[HSE06] ordered Hf0.5Ti0.5O2 [P-4m2, no. 115]: calculated lowest direct bandgap = 4.03 eV, density = 7.73 g cm⁻³, E_compound − E_competing phases = 165 meV per atom [experiment: Hf0.5Ti0.5O2 (Pbcn): density = 7.21 g/cm³]
[r²SCAN] Ni3Sb2S2 [C2/m, no. 12]: magnetic moment per atom = 0.0 μ_B/atom
[r²SCAN+rVV10] lithium platinate (Li2PtO3) [C2/m, no. 12]: V/N = 9 Å3/atom
[PET-MAD-S 1.6 (machine-learned potential)] CaCu5 [P6/mmm], Na substituting for Ca, 1 in 6: substitutional energy = 1.2 eV
[r²SCAN+rVV10] NaMn2AsTe [P21/m, no. 11]: calculated lowest direct bandgap = 0.89 eV
[r²SCAN+rVV10] Na2SnBi [P4/mmm, no. 123]: lowest plasma energy ħω_p over all polarisations = 2.23 eV, integrated solar absorptance A_sol of an optically flat surface = 22 %, plasmonic quality factor −ε_1/ε_2 at 633 nm = 8.92, optical reflectivity at a wavelength of 633 nm = 67 %, absolute reflectance anisotropy between polarizations at 633 nm = 89 points
[PET-OMat-S (machine-learned potential)] AlB2-type magnesium diboride [P6/mmm, no. 191], at 20 GPa: V/N = 9 Å3/atom [experiment: MgB2 (P6/mmm) at ambient pressure: volume = 9.68 Å³/atom (diffraction)]
[r²SCAN] Li3Ga7 [R-3m, no. 166]: enthalpy of formation = -0.2 eV per atom